YPd2In in Fm-3m / LDA / DOS near EF (about ±0.2 eV) 0.487 states/eV per atom / mean Fermi velocity ⟨vF⟩ 6.685 10⁵ m/s
KNa2Bi in Fm-3m, No. 225, element: K / PBEsol, harmonic / lowest zone-centre optic phonon frequency in PBEsol (negative values denote imaginary modes) 80 cm^-1 / highest Γ-point phonon frequency without LO-TO splitting (PBEsol) 141 cm^-1 / lowest phonon frequency at cell-doubling q-points (PBEsol, negative if imaginary) 43 cm^-1 / PBEsol minimum phonon frequency ω_min (negative if imaginary, otherwise set to 0) 0 cm^-1 / maximum lattice vibrational frequency at the PBEsol level 176 cm^-1 / average phonon wavenumber in GGA-PBEsol 100 cm^-1
Ni2ZnGe in Fm-3m, No. 225 / r2SCAN / CIELAB a* − b* 0.00
chromium monosilicide in P63/mmc, No. 194, treated as non-magnetic / PBE / calculated bandgap 0.00 eV; vs experimental value: CrSi (P213): band gap 0 eV (metallic, no gap)
trimagnesium diantimonide in P-3m1, No. 164 / PBEsol (remark: without LO-TO splitting) / top zone-centre optical mode 246 cm^-1
Zn2STe in R3m, -1.5% uniaxial strain along [0001] / PBEsol / calculated smallest direct gap 0.318 eV
Mo3NbN4 in P4/mmm, on the lattice of Ti3NbN4 / r²SCAN+D3(BJ)-ATM / calculated bandgap 0.00 eV
lithium rhenate(VII) in I41/a, No. 88 / r2SCAN / mass per unit volume 5.54 g/cm^3 / E_coh per atom 5.34 eV atom⁻¹; vs experimental value: LiReO4 (phase not stated): density 4.61 g/cm³
Mg2PtSi (10-10) in P63/mmc, No. 194, slab thickness = 3.7 Å / PBE (remark: doubtful) / DOS near EF (about ±0.2 eV) 0.459 states/eV per atom
Sr2Ni5O12 in C2/m, No. 12 / r²SCAN+rVV10 / mass per unit volume 4.86 g/cm^3 / E_coh per atom 4.77 eV atom⁻¹
Cu2MoRu in P4/mmm, No. 123 / PET-MAD-S 1.6 (machine-learned potential) / elastic stiffness constant C44 90.09 GPa / Poisson's ratio νH in the Hill approximation 0.401 / vL (polycrystal) 4.867 km s⁻¹ / shear sound speed (polycrystalline) 1.977 km s⁻¹ / Debye temperature (elastic) 281.7 K
Sr2CoRuO6 in Cmc21, transition: Néel / r²SCAN+U fit to orders / mean-field Néel temperature T_N from energy mapping 107 K / Curie–Weiss temperature ΘCW from exchange parameters fitted to magnetic orderings 5 K
Al in Fm-3m / AM05 / bulk modulus B 86 GPa; vs experimental value: bulk modulus 76 GPa (fcc, 298 K, from elastic constants)
Sc2AsI2 in P-3m1 / LDA / mass per unit volume 5.38 g/cm^3 / Fermi-level density of states 0.32 per eV per atom
AlB2N2P in P3m1, No. 156 / r²SCAN+SOC (remark: doubtful: the gap is so narrow that the bands may be inverted) / CBM effective mass 0.40 m_0
CaRhGe in P4/nmm, No. 129 / r2SCAN / mass per unit volume 5.91 g/cm^3 / E_compound − E_competing phases 13 meV atom⁻¹ / E_coh per atom 4.62 eV atom⁻¹ / Fermi-level density of states 0.48 per eV per atom
Ba3Er4O9 in R3 / PBE / volume 16.9 Å3/atom; vs experimental value: volume 16.76 Å³/atom (diffraction)
La8Se7 in Fm-3m / r2SCAN / volume 30.1 Å3/atom
TaVN in P3m1, No. 156, lattice fixed to that of TaNbN / r2SCAN / ab-plane ρ × λ 11.10 10⁻¹⁶ Ω m² / c-axis resistivity–mean free path product 11.15 10⁻¹⁶ Ω m²
NaCaYSe3 in Imm2, No. 44 / r²SCAN+rVV10 / magnetic moment 0.00 μ_B/atom
hollandite titania in I4/m, No. 87 / HSE06 / calculated smallest direct band-gap energy Eg,dir 4.27 eV / mass per unit volume 3.48 g/cm^3 / E_compound − E_competing phases 64 meV atom⁻¹; vs experimental value: density 3.46 g/cm³ (hollandite TiO2(H)); TiO2 (anatase, I41/amd): smallest direct gap 3.5 eV
Ba3InSe4Cl in I4/mcm, No. 140 / r²SCAN+rVV10 / magnetic moment 0.00 μ_B/atom
RbYO2 in R-3m, No. 166 / PBE / mass per unit volume 4.91 g/cm^3 / E_compound − E_competing phases -80 meV atom⁻¹ / E_coh per atom 5.49 eV atom⁻¹
Al2NP in R3m, No. 160, (0001) plane strained biaxially by -2.4% / PBE+D3(BJ) / c-axis length 17.58 Å / mass per unit volume 2.865 g/cm^3 / average distance from each atom to its closest neighbor 2.010 Å / minimum first-shell coordination distance d_min of P 2.230 Å / longest P–neighbour distance in the first coordination sphere 2.332 Å / out-of-plane strain normal to (0001) 1.214 %